Computed values

| Crystal | Space group | System | Functional | Remark | Result | experiment |
|---|---|---|---|---|---|---|
| C2CrMoTaV | P4mm | under uniaxial strain of +2% in the [110] direction | PET-OMat-S (machine-learned potential) | - | lowest optical phonon at the zone centre (negative if imaginary) 132.2 cm⁻¹ | - |
| FeNi2Te4 | C2/m | under 7.5 GPa | r²SCAN | - | lowest optical phonon at the zone centre (negative if imaginary) 61.31 cm⁻¹ | - |
| Al2As5Ga2In | I-4m2 | +3% [110] uniaxial strain, lateral dimensions fixed | HSE | - | lowest optical phonon at the zone centre (negative if imaginary) 56.10 cm⁻¹ | - |
| FLaPbS2 | P4/nmm | lattice parameters set to BaLaS2F values | GGA-PBEsol | - | lowest optical phonon at the zone centre (negative if imaginary) -59.20 cm⁻¹ | - |
| BaPd2Sn2 | C2/m | under uniaxial strain of +1.6% in the [100] direction | GGA-PBEsol | - | lowest optical phonon at the zone centre (negative if imaginary) 55.82 cm⁻¹ | - |
| Br2Cs2I2Pt | Pmm2 | - | r²SCAN | - | lowest optical phonon at the zone centre (negative if imaginary) 44.57 cm⁻¹; mean electronic relative permittivity 2.930; long-wavelength refractive index (mean over directions) 1.712 | - |
| BrH4P | P4/nmm | under +3% shear between [100] and [001] | MACE-MPA-0+D3(BJ) (machine-learned potential) | - | lowest optical phonon at the zone centre (negative if imaginary) 69.93 cm⁻¹ | - |
| CuMgP | P6_3mc | - | r²SCAN | - | lowest optical phonon at the zone centre (negative if imaginary) 114.7 cm⁻¹; mean lattice thermal conductivity at 300 K 2.034 W/(m K); lattice thermal conductivity across the c axis at 300 K 1.935 W/(m K); lattice thermal conductivity along the c axis at 300 K 2.233 W/(m K); mean lattice thermal conductivity at 300 K with a single isotope of each element 2.043 W/(m K) | CuMgP (Pnma): thermal conductivity 2.5 W/(m K) (polycrystal, 340 K, less the electrons' part, total conductivity less Wiedemann-Franz part) |
| AlKS2 | I-42d | - | GGA-PBEsol | - | lowest optical phonon at the zone centre (negative if imaginary) 70.29 cm⁻¹; mean electronic relative permittivity 4.091; long-wavelength refractive index (mean over directions) 2.023; birefringence (extraordinary less ordinary index) -0.057 | - |
| MgAl2TiO6 | R3 | - | HSE | - | lowest optical phonon at the zone centre (negative if imaginary) 248.0 cm⁻¹ | - |
| BeCu2SnTe4 | I-4 | - | GGA-PBEsol | - | lowest optical phonon at the zone centre (negative if imaginary) 55.67 cm⁻¹ | - |
| CS2 | Cmce | at 6 GPa | rVV10 | - | lowest optical phonon at the zone centre (negative if imaginary) 81.18 cm⁻¹ | - |
| PtAu4 | I4/m | -0.75% biaxial strain in the (100) plane | EAM (force field) | - | lowest optical phonon at the zone centre (negative if imaginary) 76.54 cm⁻¹ | - |
| I4RbSTa | C2 | - | r2SCAN+D3(BJ) | - | lowest optical phonon at the zone centre (negative if imaginary) 43.29 cm⁻¹ | - |
| AuMg2Zn3 | R-3m | - | BLYP | - | lowest optical phonon at the zone centre (negative if imaginary) 45.70 cm⁻¹ | - |
| InIr2W | P4/mmm | - | HSE12s+SOC | - | lowest optical phonon at the zone centre (negative if imaginary) 102.0 cm⁻¹ | - |
| LaPd2Zr | P4/mmm | - | GGA-PBEsol | - | lowest optical phonon at the zone centre (negative if imaginary) 58.27 cm⁻¹ | - |
| 2H-S2Ta | - | under uniaxial strain of +1.5% in the [1-100] direction | r2SCAN+D3(BJ) | - | lowest optical phonon at the zone centre (negative if imaginary) 25.25 cm⁻¹ | - |
| cubic Laves phase Cr2Hf | - | - | HSE | - | lowest optical phonon at the zone centre (negative if imaginary) 171.8 cm⁻¹ | - |
| In2S3 | R-3c | -3% isotropic strain within the (11-20) plane | GGA-PBEsol | - | lowest optical phonon at the zone centre (negative if imaginary) 60.78 cm⁻¹ | - |
| Ag2CoInPd | P3m1 | - | PET-OMat-S (machine-learned potential) | - | lowest optical phonon at the zone centre (negative if imaginary) 72.98 cm⁻¹ | - |
| AsCa2PS6 | R3 | +0.5% isotropic strain within the (0001) plane | r2SCAN+D3(BJ) | - | lowest optical phonon at the zone centre (negative if imaginary) 40.68 cm⁻¹ | - |
| Cu2TlAlS4 | I-42m | - | GGA-PBEsol | - | lowest optical phonon at the zone centre (negative if imaginary) 59.69 cm⁻¹ | - |
| AlAsP2Sb2 | P-3m1 | - | GGA-PBEsol | - | lowest optical phonon at the zone centre (negative if imaginary) 29.46 cm⁻¹ | - |
| Nb3SeS8 | C2/m | - | rVV10 | - | lowest optical phonon at the zone centre (negative if imaginary) -32.08 cm⁻¹ | - |
| Ga2MgSe3Te | P1 | under uniaxial strain of +0.75% in the [010] direction | r²SCAN | - | lowest optical phonon at the zone centre (negative if imaginary) 70.43 cm⁻¹; mean electronic relative permittivity 6.284; long-wavelength refractive index (mean over directions) 2.507 | - |
| Li2SSc2Te3 | C2 | lattice parameters set to Li2In2STe3 values | r²SCAN | - | lowest optical phonon at the zone centre (negative if imaginary) 51.45 cm⁻¹; mean electronic relative permittivity 5.327; long-wavelength refractive index (mean over directions) 2.308 | - |
| VAu | P4/nmm | - | BEEF-vdW | doubtful: the cells may be in different spin or electronic states, so their differences needn't come from the stated change | lowest optical phonon at the zone centre (negative if imaginary) 85.89 cm⁻¹ | - |
| Sr3Sc2Li2O5Se2 | I4/mmm | - | MACE-MPA-0 (machine-learned potential) | - | lowest optical phonon at the zone centre (negative if imaginary) -63.16 cm⁻¹ | - |
| PtSi2 | Fm-3m | - | GGA-PBEsol | - | lowest optical phonon at the zone centre (negative if imaginary) 254.3 cm⁻¹ | - |
| Al3As4Ga3N2 | P3m1 | - | r²SCAN | - | lowest optical phonon at the zone centre (negative if imaginary) 46.09 cm⁻¹ | - |
| Cd5MgS2Te4 | P3m1 | - | PET-MAD-S 1.6 (machine-learned potential) | - | lowest optical phonon at the zone centre (negative if imaginary) 18.99 cm⁻¹; mean lattice thermal conductivity at 300 K 2.668 W/(m K); lattice thermal conductivity across the c axis at 300 K 2.721 W/(m K); lattice thermal conductivity along the c axis at 300 K 2.562 W/(m K); mean lattice thermal conductivity at 300 K with a single isotope of each element 2.707 W/(m K) | - |